Calculated properties

## L10 NiCu in P4/mmm
EAM (force field) results
lowest optical phonon at the zone centre (negative if imaginary): 197.4 cm⁻¹

## anatase titania in I41/amd, +4.5% biaxial strain in the (110) plane
PET-MAD-S 1.6 (machine-learned potential) results
mean lattice thermal conductivity at 300 K: 5.643 W/(m K)
lattice thermal conductivity across the c axis at 300 K: 6.856 W/(m K)
lattice thermal conductivity along the c axis at 300 K: 3.215 W/(m K)
mean lattice thermal conductivity at 300 K with a single isotope of each element: 5.652 W/(m K)
expt.: TiO2 (I41/amd): thermal conductivity 13.9 W/(m K) (film, 345 nm, in the basal plane, 295 K, beam-offset time-domain thermoreflectance), thermal conductivity 4.3 W/(m K) (film, 345 nm, along c, 295 K, time-domain thermoreflectance); TiO2 (anatase, I41/amd): thermal conductivity 5.7 W/(m K) (300 nm polycrystalline sputtered film, through-thickness, electrical conductivity below 3 S/m, pulsed light heating thermoreflectance)

## BeB11C3 in Cm
DFT (r2SCAN) results
largest atomic moment: 0.22 μB
magnetisation: 0.00 T
lead of parallel spins over the best other order: -54.7 meV per magnetic atom

## orthorhombic FeAs2 (iron diarsenide) in Pnnm
GW (G₀W₀@PBEsol) results
computed smallest direct gap: 0.636 eV

## cubic Al (aluminum) in Fm-3m, at 5 GPa
DFT (PBEsol) results
lattice constant a: 3.942 Å
density: 2.925 g/cm³
mean distance to the nearest neighbour: 2.788 Å
shortest distance from Al to its first shell of neighbours: 2.788 Å
longest distance from Al to its first shell of neighbours: 2.788 Å
change in volume: -5.203 %
expt.: Al (Fm-3m) at ambient pressure: a = 4.05 Å (298 K, 99.996% purity); Al (fcc, Fm-3m) at ambient pressure: density 2.7 g/cm³

## orthorhombic KAs2BrCl6 in Cmc21
r2SCAN+rVV10 results
volume: 28.8 Å³ per atom

## tetragonal B2PN in P-4m2
DFT (PBEsol) results
remark: doubtful
lattice thermal conductivity along the c axis at 300 K: 114.2 W/(m K)

## tetragonal Rb2MgCrF6 in I4/mmm
r2SCAN+U results
density: 4.18 g/cm³
energy above competing phases: 17 meV/atom